Computed values

SrRh5P2 [Immm] by r2SCAN => convex hull distance ΔE_hull 0.0 meV/atom, cohesive energy (E_coh) 5.24 eV/atom, total DOS at the Fermi energy 0.42 per eV per atom, bare Sommerfeld coefficient 7.92 mJ/(mol K²), mass per unit volume 8.74 g/cm³
VRu3Si2 [P4/mmm] by r2SCAN => convex hull distance ΔE_hull 63 meV/atom, cohesive energy (E_coh) 6.07 eV/atom, total DOS at the Fermi energy 0.36 per eV per atom, bare Sommerfeld coefficient 5.10 mJ/(mol K²), mass per unit volume 8.94 g/cm³
CaCu2O4 [I41/a] by r2SCAN => S_vib(50 K) 4.9 J/(mol K), S_vib(100 K) 24.5 J/(mol K), S_vib(200 K) 75.6 J/(mol K), S_vib(298 K) 122.5 J/(mol K), S_vib(600 K) 226.1 J/(mol K), S_vib(1000 K) 310.8 J/(mol K)
Hf3ZrCo [Cmmm] by r2SCAN => convex hull distance ΔE_hull 80 meV/atom, cohesive energy (E_coh) 5.99 eV/atom, total DOS at the Fermi energy 1.01 per eV per atom, bare Sommerfeld coefficient 11.90 mJ/(mol K²), mass per unit volume 11.34 g/cm³, formation energy E_f calculated with spin–orbit coupling (SOC) -0.102 eV/atom
cubic GaN, P = 3 GPa by r2SCAN => mean linear expansion coefficient α at 300 K 3.258 ×10⁻⁶ K⁻¹, Grüneisen parameter at 300 K 0.797, heat capacity at constant pressure (300 K) 34.70 J/(mol K), entropy at 298.15 K 31.56 J/(mol K); vs measured: GaN (P63mc) at ambient pressure: standard entropy = 36.5 J/(mol K) (powder, 298 K, heat-capacity calorimetry); GaN (hexagonal, P63mc) at ambient pressure: linear thermal expansion coefficient = 5.59 10⁻⁶/K; GaN (wurtzite, P63mc) at ambient pressure: heat capacity = 36.8 J/(mol K) (300 K)
ScNbGa [P4/nmm] by r2SCAN => convex hull distance ΔE_hull 0.0 meV/atom, cohesive energy (E_coh) 4.92 eV/atom, total DOS at the Fermi energy 0.35 per eV per atom, bare Sommerfeld coefficient 2.46 mJ/(mol K²), mass per unit volume 5.93 g/cm³
LiInMo2O8 [C2/c] by r2SCAN => constant-volume heat capacity at 50 K 28 J/(mol K), constant-volume heat capacity at 100 K 89 J/(mol K), constant-volume heat capacity at 200 K 175 J/(mol K), constant-volume heat capacity at 298 K 221 J/(mol K), constant-volume heat capacity at 600 K 274 J/(mol K), constant-volume heat capacity at 1000 K 289 J/(mol K)
Ta3V3Sn2 [Pmm2] by r2SCAN => convex hull distance ΔE_hull 84 meV/atom, cohesive energy (E_coh) 5.60 eV/atom, total DOS at the Fermi energy 1.03 per eV per atom, bare Sommerfeld coefficient 19.44 mJ/(mol K²), mass per unit volume 11.34 g/cm³, formation energy E_f calculated with spin–orbit coupling (SOC) -0.052 eV/atom
LaNi2P2 [I4/mmm], (001) in-plane biaxial strain of +1% by PBEsol+DMFT => Sommerfeld coefficient γ 4.905 mJ/(mol K²); vs measured: LaNi2P2 (I4/mmm): Sommerfeld coefficient = 7.4 mJ/(mol K²) (at low temperatures, from the heat capacity, on a polycrystal)
Ca5Ag3 [P63/mcm] by r2SCAN => convex hull distance ΔE_hull 34 meV/atom, cohesive energy (E_coh) 2.60 eV/atom, total DOS at the Fermi energy 0.61 per eV per atom, bare Sommerfeld coefficient 11.52 mJ/(mol K²), mass per unit volume 3.66 g/cm³
SrCoNi4 [P-6m2] by PBEsol+DMFT => Sommerfeld coefficient γ 104.22 mJ/(mol K²)
YTe3 [Cmcm] by r2SCAN+rVV10 => S_vib(50 K) 27.6 J/(mol K), S_vib(100 K) 74.8 J/(mol K), S_vib(200 K) 136.8 J/(mol K), S_vib(298 K) 175.6 J/(mol K), S_vib(600 K) 244.4 J/(mol K), S_vib(1000 K) 295.2 J/(mol K)
VPt3Zn2 [P4/mmm] by PBEsol+DMFT => Sommerfeld coefficient γ 9.600 mJ/(mol K²)
Cs4Pt [P21/m] by a learned potential, harmonic, at constant volume, without any electrons' part, on a structure that the potential relaxed and DFT didn't => lattice specific heat Cv at 298 K (harmonic phonons, ML potential) 124.0 J/(mol K)
HfMoB4 [P6/mmm] by r2SCAN => entropy at 298.15 K 92.22 J/(mol K)
AlN [Fm-3m] by r2SCAN, harmonic => upper-to-lower edge frequency ratio of the lowest phonon band gap (r2SCAN, 1 if no gap) 1, zero-point energy EZP from r2SCAN phonons 93.0 meV/atom, harmonic vibrational entropy at 298 K from r2SCAN 20.0 J/(mol K); vs measured: AlN (wurtzite, P63mc): standard entropy = 20 J/(mol K) (298 K)
ScZrV2As2 [I4mm] by PBEsol+DMFT => Sommerfeld coefficient γ 6.984 mJ/(mol K²)
Au14SnSb [Amm2] by r2SCAN => convex hull distance ΔE_hull 52 meV/atom, cohesive energy (E_coh) 3.33 eV/atom, total DOS at the Fermi energy 0.31 per eV per atom, bare Sommerfeld coefficient 11.8 mJ/(mol K²), mass per unit volume 16.1 g/cm³, formation energy E_f calculated with spin–orbit coupling (SOC) 0.033 eV/atom
Mg2CdO3 [P-3m1] by PET-OMAD-S (machine-learned potential) => entropy at 298.15 K 113.52 J/(mol K)
V2Pb [I4/mmm] by PBEsol+DMFT => Sommerfeld coefficient γ 7.389 mJ/(mol K²)
Tl2InPaSe4 [P2/m] by r2SCAN+rVV10 => convex hull distance ΔE_hull 64 meV/atom, cohesive energy (E_coh) 4.04 eV/atom, total DOS at the Fermi energy 0.40 per eV per atom, bare Sommerfeld coefficient 7.44 mJ/(mol K²), mass per unit volume 7.64 g/cm³, formation energy E_f calculated with spin–orbit coupling (SOC) -0.879 eV/atom
Sc3Al5O12 [Ia-3d] by a learned potential, harmonic, on a structure that the potential relaxed and DFT didn't => MLIP ratio of the top to the bottom of the first phonon gap (1 if gapless) 1.07, zero-point energy from a machine-learned potential 85.8 meV/atom, MLIP vibrational entropy S_vib at 298 K 264 J/(mol K)
ThFe4P12 [Im-3] by r2SCAN => constant-volume heat capacity at 50 K 29 J/(mol K), constant-volume heat capacity at 100 K 116 J/(mol K), constant-volume heat capacity at 200 K 279 J/(mol K), constant-volume heat capacity at 298 K 347 J/(mol K), constant-volume heat capacity at 600 K 403 J/(mol K), constant-volume heat capacity at 1000 K 416 J/(mol K)
ZrCoRuSi2 [I-4m2] by r2SCAN => convex hull distance ΔE_hull 32 meV/atom, cohesive energy (E_coh) 5.98 eV/atom, total DOS at the Fermi energy 0.41 per eV per atom, bare Sommerfeld coefficient 4.85 mJ/(mol K²), mass per unit volume 7.07 g/cm³